Computed values

Within r²SCAN+U, Ca2Ni9O13 in C2/m, #12 is found to have a formation energy of -1.44 eV per atom.
CaSn5 in Cmmm, #65 was studied in DFT (r2SCAN), where its interband imaginary permittivity ε″ at 3 eV equals 10 and its interband imaginary permittivity ε″ at 5 eV equals 3.7.
The (010) surface of YWN3 in C2/m (3.6 Å film) was studied in r²SCAN+SOC, where its surface EA equals 4.12 eV.
Within r²SCAN+rVV10, CrZrS2Br2 in Pmm2, #25 is found to have a site-projected magnetic moment of Cr of 3.07 μ_B and a site-projected magnetic moment of Zr of -0.17 μ_B.
Within DFT-PBEsol, the (010) surface plane of BaAg5Zn2 in Immm, #71 (7.6 Å thick layer) is found to have a surface energy per unit area of 0.87 J m-2.
Ti2TaMo3 in Cmmm was studied in DFT (r2SCAN), where its stiffness coefficient c44 equals 19.7 GPa, its stiffness coefficient c55 equals 23.7 GPa and its stiffness coefficient c66 equals 49.9 GPa.
Within r²SCAN+rVV10, Y2ScNi2Bi5 in I-42d, #122 is found to have a theoretical density of 9.15 g/cm3, an E_hull (compound itself excluded from the hull) of 251 meV/atom, a cohesive energy E_c of 3.97 eV per atom and a density of states at the Fermi level of 0.54 per eV per atom.
Cd2SSe in P3m1 (+2.25% shear strain between [11-20] and [1-100]) was studied in DFT (LDA), where its hole effective mass (harmonic mean over directions) equals 0.205 m_0.
Within HSE06 with spin–orbit coupling, positive charge carriers (holes) in Mg3Se2S in Cc, #9 is found to have a Seebeck coefficient at 600 K and a carrier concentration of 1e+18 cm⁻³ of 723 uV/K, a Seebeck coefficient at 600 K and a carrier concentration of 1e+19 cm⁻³ of 525 uV/K, a Seebeck coefficient at 600 K and a carrier concentration of 1e+20 cm⁻³ of 329 uV/K and a Seebeck coefficient at 600 K and a carrier concentration of 1e+21 cm⁻³ of 148 uV/K.
norsethite BaMg(CO3)2 in R-3m, #166 was studied in DFT (r2SCAN), where its minimum C–O interatomic distance equals 1.28 Å, its minimum Mg–O interatomic distance equals 2.06 Å and its minimum Ba–O interatomic distance equals 2.94 Å.
K2HgTiS4 in I-4 was studied in r²SCAN+rVV10, where its n(S 3p) per atom summed over filled states equals 4.9 and its S 3p-band center vs. VBM (occupied states) equals -1.73 eV.
Within DFT (r2SCAN), Bi6VO12 in R-3 is found to have a product of resistivity and electron mean free path along the least favourable axis of 86.5 ×10⁻¹⁶ Ω m².
ScFeZn11 in C2/m, #12 was studied in DFT (r2SCAN), where its minimum Fe–Zn interatomic distance equals 2.50 Å, its smallest zinc–zinc separation d_min equals 2.52 Å and its minimum Sc–Zn interatomic distance equals 3.03 Å.
rhombohedral SrCN2(01-12)/rhombohedral CuAlO2(01-12) was studied in r²SCAN+rVV10 with HSE06 band edges, where its valence-band offset (SrCN2 minus CuAlO2) equals -0.73 eV and its conduction-band offset (SrCN2 minus CuAlO2) equals 0.18 eV.
Within DFT (r2SCAN), the (130) surface plane of HoCoAl2 in Cmcm, #63 (ISPIN = 1) is found to have a surface energy per unit area of 1.53 J m-2.
a bcc Ta(100)/wurtzite-stannite Cu2MgSiSe4(010) junction was studied in r²SCAN+rVV10, where its smallest cross-interface atomic separation equals 2.57 Å and its interface dipole equals -0.39 eV.
double perovskite Ba2MgWO6 in Fm-3m was studied in DFT (r2SCAN), where its lattice contribution to the thermal conductivity at 300 K, maximized over direction (Boltzmann equation, r2SCAN functional) equals 7.60 W/mK.
Within PET-OMat-S (machine-learned potential), Rh5Pb3 in Cmmm, #65 is found to have a lowest zone-center optical phonon frequency (negative if imaginary) of 62.24 1/cm.
Sr3Cu2Si2 in C2/m, #12 was studied in DFT (r2SCAN), where its interband imaginary permittivity ε″ at 0.5 eV equals 25, its interband imaginary permittivity ε″ at 0.75 eV equals 24, its interband imaginary permittivity ε″ at 1 eV equals 17, its interband imaginary permittivity ε″ at 1.25 eV equals 15, its interband imaginary permittivity ε″ at 1.5 eV equals 12 and its interband imaginary permittivity ε″ at 2 eV equals 16.
wurtz-stannite Ag2CdGeS4 was studied in hybrid DFT (HSE06), where its calculated E_g^dir equals 1.76 eV and its calculated band-gap energy (incl. SOC) equals 1.75 eV. In the lab, Ag2CdGeS4 (orthorhombic, Pna2_1, Pna21) shows a band gap of 2.32 eV. In the lab, Ag2CdGeS4 (Pna21) shows a band gap of 2.32 eV (UV/vis/NIR diffuse reflectance).
Within DFT (r2SCAN), YRh2GaSi in P4/nmm is found to have an incompressibility of 156 GPa.
Within r²SCAN+rVV10, YBiTe3 in R3m (at 600 K) is found to have a lattice thermal conductivity along the a axis within a single 100 nm grain of 1.1 W/mK, a single-grain lattice thermal conductivity κ_l (b axis, 100 nm grain) of 1.1 W/mK and an intragranular κ_lat along the c axis (grain size 100 nm) of 0.29 W/mK.
AgIn5Se8 in C2 was studied in r²SCAN+rVV10, where its Se 4p-band center vs. VBM (occupied states) equals -2.70 eV.
CaIrF6 in C2/m, #12 was studied in DFT (r2SCAN), where its valence-band separation E_v1 − E_v2 within the VBM spin channel equals 0.00 eV.